DFT results

4H-SnS2 (P63mc), -1% uniaxial strain along [11-20]
functional: rev-vdW-DF2
V/N: 23.0 Å³ per atom

Mn3PSe8 (R-3m), at 300 K
functional: r2SCAN+rVV10
a-axis lattice thermal conductivity: 21 W/(m K)
κL along b: 21 W/(m K)
c-axis lattice thermal conductivity: 2.1 W/(m K)

BaSrPb2Sn2 (P2/m)
functional: r2SCAN
total magnetic moment per atom: 0.00 μ_B/atom

Tl2MnI2Br4 (C2/m)
functional: r2SCAN+U+rVV10
spontaneous magnetization: 0.12 T

Mg3TiPd4 (P4/mmm)
functional: r2SCAN
V/N: 15.9 Å³ per atom

C22H22MnN8O6S2 (P-1)
functional: HSE06
theoretical minimum vertical gap between the valence and conduction bands: 2.76 eV

Ti3IrAl2C (Fd-3m)
functional: r2SCAN
elastic tensor component C11: 339 GPa
elastic tensor component C12: 115 GPa
elastic tensor component C44: 119 GPa

Rb2NaHgF6 (I4/mmm)
functional: r2SCAN
nearest-neighbour bond length d(Hg–F): 2.09 Å
nearest-neighbour bond length d(Na–F): 2.21 Å
nearest-neighbour bond length d(Rb–F): 3.05 Å

Ca12MgCu6 (Im-3)
functional: r2SCAN
bare Drude plasma energy: 2.67 eV
lowest plasmon energy ħω_pl: 9.73 eV
−ε′/ε″ (633 nm): 1.3
solar-weighted absorptance of an optically thick sample: 28 %
light transmittance τv of a 10 nm layer: 52 %
mean imaginary dielectric constant ε₂ due to interband transitions at wavelengths of 800 to 2500 nm: 35

SrLaMgTaO6 (P21), carriers: electrons
functional: HSE06
HSE06 conduction-band effective mass in the light-mass direction: 1.56 mₑ
effective mass m* of electrons along the axis of largest mass from the HSE06 hybrid functional: 4.06 mₑ
assured electron density-of-states effective mass (HSE06): 2.11 mₑ
HSE06 Fermi surface complexity factor for electrons: 0.9
assured Nv*K* for electrons (HSE06): 0.9
HSE06 minimum direct CB1–CB2 splitting near the CBM: 0.07 eV

4Hb-TaS2 (P63/mmc), +0.5% biaxial strain in the (0001) plane
functional: LDA
density of states within about 0.4 eV of the Fermi energy: 0.533 states/eV per atom

Na4Mn3NbS8 (R-3m)
functional: HSE06
theoretical energy gap for one spin direction: 1.97 eV

cristobalite-type GeO2 (P41212), oxygen interstitial (O_i)
functional: r2SCAN with HSE06 band edges
(2+/+) double donor level above the valence band: 0.80 eV
(2+/+) double donor level below the conduction band: 4.65 eV
(+/0) donor level above the valence band: 1.61 eV
(+/0) donor level below the conduction band: 3.84 eV
(0/-) acceptor level above the valence band: 3.58 eV
(0/-) acceptor level below the conduction band: 1.87 eV

Mg2SnSiP4 (I-4), oxygen replacing phosphorus (O_P), under the most favorable growth conditions for the defect
functional: r2SCAN with HSE06 band edges
formation energy (EF = Eg/2): 2.16 eV

MgSc2Al9 (P4/mmm), tungsten replacing scandium (W_Sc), 1/8 substitution
functional: PBEsol
density of states within about 0.4 eV of the Fermi energy: 0.410 states/eV per atom

(010) BiSb3Te6 surface (P21/m), 6.4 Å thick film
functional: HSE06
remark: doubtful
theoretical VBM–CBM gap: 0.40 eV
expt.: bulk BiSb3Te6 (alloy, R-3m): band gap 0.17 eV (FTIR absorption edge)

ordered Cd0.25Mg0.75S (I-42m)
functional: SOGGA
V/N: 22.9 Å³ per atom

Ag2PdF3Br (Amm2)
functional: HSE06
theoretical VBM–CBM gap: 1.95 eV

ScPt3(100) (Pm-3m)/Cu(100) (Fm-3m) junction, coincidence cell 3
functional: r2SCAN+rVV10
work of separation (WoS): 3.64 J m-2
shortest interatomic distance across the interface: 2.42 Å
contact potential difference Φ(ScPt3) − Φ(Cu): 0.705 eV

RbReO4 (I41/a), biaxially strained by +2% in the (100) plane
functional: r2SCAN
V/N: 19.1 Å³ per atom

Li2MgBr4 (Cmmm), selenium replacing bromine (Se_Br), Wyckoff 4j, x = 0, y = 0.26, z = 0.5
functional: DD-RSH-CAM
remark: further charges may be stable
(3+/+) transition level above the valence band: 1.68 eV
(3+/+) transition level below the conduction band: 5.79 eV
(+/0) donor level above the valence band: 2.48 eV
(+/0) donor level below the conduction band: 4.98 eV
(0/-) acceptor level above the valence band: 2.87 eV
(0/-) acceptor level below the conduction band: 4.59 eV

SiS2 (P21/c), electrons
functional: r2SCAN with spin–orbit coupling
S at carrier concentration 1e+18 cm⁻³ and T = 900 K: -670 uV/K
S at carrier concentration 1e+19 cm⁻³ and T = 900 K: -473 uV/K
S at carrier concentration 1e+20 cm⁻³ and T = 900 K: -289 uV/K
S at carrier concentration 1e+21 cm⁻³ and T = 900 K: -144 uV/K

Ti5Co (Cmcm)
functional: r2SCAN
per-atom electron population of the occupied Ti(3d) states: 3.0
mean energy of the filled titanium 3d states measured from the Fermi level: -1.26 eV
per-atom electron population of the occupied Co(3d) states: 7.9
mean energy of the filled cobalt 3d states measured from the Fermi level: -2.07 eV

Ba15SrBi8Al8O48 (R3m)
functional: r2SCAN
E_form: -2.36 eV atom⁻¹